According to r²SCAN, Ti2Pd5Cu (space group #139) has an absorption of a small sphere in water (400 to 700 nm) of 9.3 μm²/μm³ and an absorption of a small sphere in water (700 to 1350 nm) of 2.2 μm²/μm³. According to PET-OMAD-S (machine-learned potential), Nb3Rh (space group Pm-3n) has a volume of 16.7 Å³/atom. Measurements on it find a volume of 16.73 Å³/atom (diffraction).